DFT results

| Crystal | Symmetry | System | Theory | Remark | Result | observed |
|---|---|---|---|---|---|---|
| tetragonal BiPd12Y3 | P4/mmm | - | r2SCAN | - | C_abs/V of a small sphere in water (400–700 nm) 11 μm²/μm³; C_abs/V of a small sphere in water (700–1350 nm) 5.3 μm²/μm³ | - |
| tetragonal Sn2AgLi2 | I4_1/amd | p-type carriers | r2SCAN+SOC | The undoped crystal's own electrons and holes change the coefficient by 10 μV/K or more up to 10²¹ per cm³ at 300 K, up to 10²¹ at 600 K and up to 10²¹ at 900 K, and the second set's often at heavier doping and lower temperature too. Those values hang on the overlap, and on giving electrons and holes the same relaxation time. r2SCAN can close a real gap | (PF/τ)_max (300 K) 1.3 ×10¹⁰ W/(m K² s); (PF/τ)_max (900 K) 7.9 ×10¹⁰ W/(m K² s) | - |
| monoclinic La4Sr3O9 | Cc | p-type carriers | r2SCAN+SOC | - | (PF/τ)_max (300 K) 9.1 ×10¹⁰ W/(m K² s); (PF/τ)_max (900 K) 13 ×10¹⁰ W/(m K² s) | - |
| cuprorivaite (Egyptian blue) | - | - | r2SCAN+U | - | atomic volume 13 Å³/atom | volume 12.59 Å³/atom (298 K, diffraction) |
| hexagonal Pd5Sr | P6/mmm | neutral point defect Vac_Sr, in the strontium-rich limit | r2SCAN | - | formation energy without structural relaxation 5.19 eV; change in net magnetic moment 0.0 μ_B | - |
| NaTa2Si2O8(PO4) | Cc | - | r2SCAN | - | average Bader volume per Na atom 9.8 Å³; average Bader volume per Ta atom 8.9 Å³; average Bader volume per Si atom 2.8 Å³; average Bader volume per P atom 2.8 Å³; average Bader volume per O atom 17.0 Å³ | - |
| P-3m1 ZrSe2(0001) on I4/mmm Sr4As2O(001) | - | - | r2SCAN+rVV10 | - | interface separation energy 0.646 J m⁻²; minimum interfacial distance 3.16 Å; interfacial dipole shift 1.67 eV | - |
| ABW-type AlRbSiO4 | - | - | r2SCAN | signs depend on the cell's orientation | Pockels coefficient r23 -1.18 pm/V; Pockels coefficient r42 -0.90 pm/V; Pockels coefficient r13 0.72 pm/V; Pockels coefficient r33 -0.37 pm/V; Pockels coefficient r51 0.36 pm/V | - |
| orthorhombic ordered MoSn1.5Ge0.5 | Fmm2 | - | HSE06 | - | frequency of the lowest Γ-point optical mode (negative values denote imaginary frequencies) 110.4 1/cm | - |
| La3AgSiSe7 | P63 | - | r2SCAN | - | mean polar LO phonon energy 23 meV | - |
| monoclinic GaAgLa | C2/m | - | r2SCAN | - | enthalpy of formation -0.5 eV/atom | - |
| triclinic C14H10N2O2 | P-1 | - | r2SCAN+SOC | - | valence-band spin splitting 0.00 meV; linear-in-k valence-band spin-splitting parameter 0.00 eV Å; spin-orbit-induced spin splitting in the conduction band 0.00 meV; conduction-band spin-splitting coefficient α 0.00 eV Å | - |
| tetragonal InCo4La2Ge3 | P-4m2 | - | r2SCAN | - | Co–Ge nearest-neighbor distance 2.44 Å; Co–In nearest-neighbor distance 2.59 Å; La–Ge nearest-neighbor distance 3.20 Å | - |
| cubic Pt2MgSc | Fm-3m | - | r2SCAN | - | incompressibility 140 GPa | - |
| VNiAl | P4mm | - | r2SCAN | - | incompressibility 167 GPa | - |
| orthorhombic AlZnHf | Imma | - | r2SCAN | - | incompressibility 126 GPa | - |
| cubic GeTe (100) with a Ta (100) overlayer | - | - | r2SCAN+rVV10 with HSE06 band edges | this method failed a lab check: a barrier's change between two metals on one substrate | n-SBH 0.42 eV; p-SBH -0.14 eV | - |
| tetragonal RhNi4 | I4/mmm | - | r2SCAN | - | CIELAB lightness 87; a* 1; b* coordinate in CIELAB colour space 0.00; chroma (C*_ab) 1 | - |
| tetragonal ZnAuMg6 | I4/mmm | - | r2SCAN | - | per-atom electron population of the occupied Au(5d) states 9.8; Au 5d-band center vs. E_F (occupied states) -5.33 eV; per-atom electron population of the occupied Zn(3d) states 10; Zn 3d-band center vs. E_F (occupied states) -7.79 eV | - |
| monoclinic ordered In0.8Al0.2P0.2As0.8 | Cm | +2% (001) biaxial strain | PBEsol | - | E_strain 6.294 meV/atom; mean biaxial stress (tension positive) 1.879 GPa | - |
| monoclinic AlNaSe2 | C2/c | -1.6% (001) biaxial strain | HSE06 | - | frequency of the lowest Γ-point optical mode (negative values denote imaginary frequencies) 60.25 1/cm | - |
| cubic InPdIrMg | F-43m | - | r2SCAN | - | enthalpy of formation -0.5 eV/atom | - |
| GaP0.109As0.891 | F-43m | random alloy | r2SCAN | - | average Ga–P nearest-neighbor distance 2.38 Å; average Ga–As nearest-neighbor distance 2.45 Å | - |
| Mg2Bi | I4/mmm | - | r2SCAN | - | electronic density of states N(E_F) with SO coupling 0.24 per eV per atom | - |
| MnSnTeO6 | P321 | - | r2SCAN+U and HSE06 | - | electronic contribution to the dielectric constant 3.82; ε_0 − ε_∞ 6.97; RI 1.95; optical anisotropy Δn 0.077; sub-bandgap reflectance 0.104; electronic contribution to the polarizability 12.5 Å³ per formula unit | - |
| monoclinic Tl2LaAcTe3Se | C2/m | Cm-type order, 42% pairs of dissimilar atoms | PBEsol | - | enthalpy of formation -1.1 eV/atom | - |
| tetragonal Zr2MgY | P4mm | - | r2SCAN | - | total magnetic moment per atom 0.1 μB/atom | - |
| AlVO4 | P63mc | holes | HSE06+SOC | - | (PF/τ)_max (300 K) 35 ×10¹⁰ W/(m K² s); (PF/τ)_max (600 K) 57 ×10¹⁰ W/(m K² s); (PF/τ)_max (900 K) 68 ×10¹⁰ W/(m K² s) | - |
| tetragonal CdY2Ge2 | P4/mbm | electrons in the conduction band | HSE06+SOC | - | 300 K Seebeck coefficient when doped to 1e+18 carriers per cubic centimeter -1 uV/K; 300 K Seebeck coefficient when doped to 1e+19 carriers per cubic centimeter -1 uV/K; 300 K Seebeck coefficient when doped to 1e+20 carriers per cubic centimeter -1 uV/K; 300 K Seebeck coefficient when doped to 1e+21 carriers per cubic centimeter 1 uV/K | - |
| cubic RhNbGe | F-43m | +1.5% [110] uniaxial strain | MACE-MPA-0 (machine-learned potential) | - | atomic volume 18 Å³/atom | - |
| anti-K2NiF4-type K4OBr2 | - | neutral point defect Vac_O, 35-site supercell, all Δμ = 0 relative to the elemental phases | HSE06 | doubtful: it includes the strain energy of another functional's geometry | defect formation energy 4.6 eV | - |
| C6H8MnO4S2 | P21212 | - | r2SCAN+rVV10 and HSE06 | - | maximum longitudinal piezoelectric stress coefficient 0.02 C m⁻²; largest longitudinal piezoelectric charge coefficient 0.3 pC/N; hydrostatic d coefficient magnitude 0.0 pC/N; maximum thickness-mode electromechanical coupling coefficient k_t² 0.0 %; largest squared electromechanical coupling factor for thickness-shear vibration 0.7 %; maximum effective transverse piezoelectric coefficient e_31,f 0.09 C m⁻² | - |